B3Cd4GdO10 [Cm] by HSE06+D3 => volume 11.8 Å³ per atom [measured: volume 12.04 Å³/atom (293 K, diffraction)]
Ba2F3I [P-3m1] by DFT (r2SCAN) => volume 23.8 Å³ per atom
K3La2Te6Y [C2/m] by DFT (LDA) => volume 34.9 Å³ per atom
CKNO [Ima2] by DFT (r2SCAN) => volume 15.9 Å³ per atom
AsCsK2O4 [I-42m], under 5 GPa by DFT (r2SCAN) => volume 18.0 Å³ per atom
CrN2Nb [Cm] by DFT-PBEsol => volume 9.6 Å³ per atom
Lu5Ni2Ru4Y [I4/mmm], under 3 GPa by hybrid DFT (HSE06) => volume 18.0 Å³ per atom
CdHfO3 [R3c], R3 ordering, 100% unlike pairs by hybrid DFT (HSE06) => volume 12.7 Å³ per atom
Mg4O14W3 [C2/c] by r2SCAN+U => volume 11.2 Å³ per atom
C2Nb4Pb [R-3m] by DFT-PBEsol => volume 15.2 Å³ per atom
Mg3PtGa3Ge2 [P-62m] by optB88-vdW => volume 18.6 Å³ per atom
Ni2S3Se3V2 [Pm] by DFT (r2SCAN) => volume 16.7 Å³ per atom